First-principles data

When Mg(La) in La3Au3Bi4 (space group I-43d) is calculated with r2SCAN+rVV10 with HSE06 band edges, the transition level above valence band (0/-1) is 0.01 eV and the transition level below conduction band (0/-1) is 0.76 eV. When Ra2SeS (space group R-3m) is calculated with r2SCAN+rVV10, the field gradient Vzz (Ra) is 0.26 ×10²¹ V/m², the field gradient's asymmetry (Ra) is 0.00, the field gradient Vzz (Se) is 0.72 ×10²¹ V/m², the field gradient's asymmetry (Se) is 0.00, the field gradient Vzz (S) is -0.28 ×10²¹ V/m² and the field gradient's asymmetry (S) is 0.00. We ran r2SCAN on NbRh2Zn (space group Pmmn) and found that its field gradient Vzz (Zn) is -1.45 ×10²¹ V/m², its field gradient's asymmetry (Zn) is 0.43, its quadrupole coupling size (Zn) is 4.27 MHz and its highest NQR line (Zn) is 1.24 MHz. We ran HSE06 on iridium diarsenide (space group P2/c) and found that its calculated band gap is 0.73 eV. As measured, IrAs2 (P21/c) has an optical gap of 1.0 eV (300 K, direct, approximate). When Eu3WO6(BO3) (space group P63) is calculated with r2SCAN, the bulk over shear modulus is 1.66, the longitudinal sound speed is 4.57 km/s, the transverse sound speed is 2.64 km/s, the mean sound speed is 2.93 km/s, the Debye temperature is 379 K and the minimum lattice thermal conductivity is 1.0 W/(m K). When neutral v(Al) (2-fold site) in BaFe2Al9 (space group P6/mmm) (24-site supercell, all Δμ = 0 relative to the elemental phases) is calculated with r2SCAN (remark: doubtful: it includes the strain energy of another functional's geometry), the formation energy is 2.14 eV. We ran r2SCAN on discandium trisulfide (space group Fddd) and found that its shear modulus is 42 GPa and its Young's modulus is 102 GPa. We ran r2SCAN on lautarite calcium iodate (space group P21/c) and found that its volume is 15.8 Å³ per atom. In the lab, it shows a volume of 15.66 Å³/atom (diffraction).